Computed values

1. orthorhombic CsAu$_3$Ga$_2$ (Pnma): r2SCAN V$_{zz}$(Cs) -7.54 ×10²¹ V/m², Cs quadrupolar asymmetry parameter η$_Q$ 0.22, magnitude of C$_Q$(Cs) 0.625 MHz, highest-frequency Cs NQR line 0.133 MHz, V$_{zz}$(Ga) -2.83 ×10²¹ V/m², Ga quadrupolar asymmetry parameter η$_Q$ 0.94
2. Mo2Cr3Fe (R-3m): r2SCAN (remark: doubtful: a missing or small moment may come from starting with too little spin, or none) ΔH$_f$ 0.31 eV/atom
3. TlSn(SO4)2 (R-3): r2SCAN Bader partial charge averaged over Tl sites 0.89 e, Bader partial charge averaged over Sn sites 2.16 e, Bader partial charge averaged over S sites 4.05 e, Bader partial charge averaged over O sites -1.39 e
4. 1T-platinum(IV) sulfide: vdW-DF-cx ΔH$_f$ -0.41 eV/atom; vs observed: formation enthalpy = -110.1 kJ/mol, or -0.3804 eV/atom (298 K)
5. hexagonal HfIrSi (P$\bar{6}$2m): r2SCAN V/N 15.6 A^3/atom
6. tetragonal RbLiMnTe$_2$ (I$\bar{4}$m2): r2SCAN+rVV10 Mn quadrupolar asymmetry parameter η$_Q$ 0.00, magnitude of C$_Q$(Mn) 7.76 MHz, highest-frequency Mn NQR line 2.33 MHz, V$_{zz}$(Te) 10.1 ×10²¹ V/m², Te quadrupolar asymmetry parameter η$_Q$ 0.84
7. NbFe2B4 (Immm): r2SCAN incompressibility 243 GPa
8. monoclinic Sn$_3$Te$_4$ (C2/m): r2SCAN+rVV10 incompressibility 33 GPa
9. cubic FeCo(110) grown on rhombohedral Ba$_3$As$_2$O$_8$(01$\bar{1}$2): r2SCAN+rVV10 d$_{min}$ (film–substrate) 2.02 Å, interface dipole potential step ΔV 2.21 eV
10. Fm-3m Al(100) on F-43m GaAs(100), fit 2: r2SCAN+rVV10 with HSE06 band edges (remark: this method failed a lab check: a barrier's change between two metals on one substrate) n-type Schottky barrier height 1.11 eV, p-type Schottky barrier height 0.196 eV; vs observed: Al on GaAs: Schottky barrier for electrons = 0.8 eV (n-type, typical value), Schottky barrier for holes = 0.63 eV (298 K, vacuum-cleaved surface, capacitance intercept)
11. tetragonal BaNiPdP$_4$ (I$\bar{4}$m2): rev-vdW-DF2 (remark: doubtful: it includes the strain energy of another functional's geometry) ΔH$_f$ -0.68 eV/atom
12. monoclinic Y$_6$SnSb$_2$Te$_3$ (C2/m): r2SCAN+rVV10 imaginary part of the interband dielectric function at 3 eV 8.6, imaginary part of the interband dielectric function at 5 eV 9.4
13. rhombohedral CdGa$_4$P$_4$S (R3m), Mg$_{Ga}$ center, Wyck. 3a, frac. coords. 0 0 0.59: r2SCAN with HSE06 band edges (0/-) acceptor level above the valence band 0.06 eV, (0/-) acceptor level below the conduction band 2.30 eV
14. rhombohedral Cr$_3$RhS$_6$ (R$\bar{3}$): r2SCAN theoretical smallest valence-to-conduction band separation at the same k-point 0.61 eV
15. tetragonal K$_2$Mg$_2$AsP (P4mm): r2SCAN+rVV10 V/N 25.4 A^3/atom
16. monoclinic Ni$_4$B$_3$: PBEsol phonon energy at which the cumulative resistivity at 77 K reaches 50% of its total 17 meV
17. zinc blende aluminium phosphide, ε$_{biax}$ = -1.5% in the (111) plane: r2SCAN lowest optical phonon frequency at Γ (imaginary shown as negative) 447.7 1/cm, mean electronic dielectric constant ε$_∞$ 7.317, κ$_l$,avg (300 K) 108.5 W m-1 K-1, lattice thermal conductivity κ$_⊥$ (normal to c) at room temperature 108.2 W m-1 K-1, κ$_{ph}$ ∥ c at room temperature 109.0 W m-1 K-1, mean κ$_{lat}$ of the monoisotopic crystal at room temperature 108.5 W m-1 K-1; vs observed: unstrained AlP (F-43m): electronic permittivity = 7.54; unstrained AlP (sphalerite, F-43m): thermal conductivity = 92 W/(m K) (300 K); unstrained AlP (zincblende, F-43m): thermal conductivity = 90 W/(m K) (298 K)
18. tetragonal Ti$_3$S (I$\bar{4}$): r2SCAN D(E$_F$) 0.83 per eV per atom
19. tetragonal In$_3$Ga$_4$Al$_5$As$_{12}$ (I$\bar{4}$): HSE06 theoretical smallest valence-to-conduction band separation at the same k-point 1.65 eV, theoretical electronic band gap E$_g$ with SOC included 1.53 eV
20. triclinic C$_{24}$H$_{38}$Br$_2$NiO$_2$P$_2$ (P$\bar{1}$): r2SCAN+rVV10 band gap pressure coefficient 59.0 meV/GPa, theoretical ∂E$_g$/∂(ln V) -0.67 eV, theoretical change in the smallest direct energy gap per unit volumetric strain -0.67 eV, inverse volume compressibility 11.4 GPa
21. orthorhombic BaZnIn$_2$Sn (Imm2): r2SCAN shear modulus G 22.3 GPa, Young's modulus (Y) 57.3 GPa, Poisson's coefficient ν 0.29, ρ 6.59 g cm⁻³, inverse volume compressibility 44.8 GPa, elastic anisotropy (universal index) 0.42
22. cubic SrMg$_3$Ir (Pm$\bar{3}$m): r2SCAN density of states at the Fermi energy including spin-orbit interaction 0.39 per eV per atom
23. tetragonal SrCuNb$_2$O$_6$F (I$\bar{4}$m2): r2SCAN V$_{zz}$(F) 3.31 ×10²¹ V/m², F quadrupolar asymmetry parameter η$_Q$ 0.00
24. triclinic Ba$_3$Ga$_4$O$_9$ (P$\bar{1}$): r2SCAN ΔH$_f$ -2.53 eV/atom
25. Mg2GaAl9 (P4/mmm): r2SCAN V$_{zz}$(Mg) -0.08 ×10²¹ V/m², Mg quadrupolar asymmetry parameter η$_Q$ 0.00, magnitude of C$_Q$(Mg) 0.400 MHz, highest-frequency Mg NQR line 0.120 MHz
26. Ba3CaNb2O9 (P-3m1): r2SCAN mean Bader basin volume V$_{Bader}$ of Ba 22.8 Å3, mean Bader basin volume V$_{Bader}$ of Ca 10.7 Å3, mean Bader basin volume V$_{Bader}$ of Nb 8.9 Å3, mean Bader basin volume V$_{Bader}$ of O 13.8 Å3
27. monoclinic Na$_2$Li$_2$PtO$_4$ (C2/m): PBEsol electron effective mass m* 1.97 mₑ
28. Cs2GeSe3 (C2/m): r2SCAN+rVV10 Bader partial charge averaged over Cs sites 0.80 e, Bader partial charge averaged over Ge sites 1.03 e, Bader partial charge averaged over Se sites -0.88 e
29. monoclinic potassium erbium bis(sulfate) (P2$_1$/c), (010) facet, O termination above K: r2SCAN position of filled surface states above the valence band edge 0.11 eV, half the trace of the surface stress tensor (tensile positive) 1.1 N/m
30. scheelite-type barium molybdate(VI): HSE06 theoretical direct band gap 5.597 eV; vs observed: optical gap = 4.47 eV (scheelite, powder, ball-milled 30 min at 850 rpm, crystallite size 27 nm, UV-Vis absorption)
31. tetragonal CsRbH$_2$ (P4/mmm): r2SCAN+rVV10 theoretical smallest valence-to-conduction band separation at the same k-point 2.37 eV
32. monoclinic ZnGe(PO$_4$)$_2$ (C2/m), for T = 300 K: r2SCAN phonon thermal conductivity along b 5.1 W m-1 K-1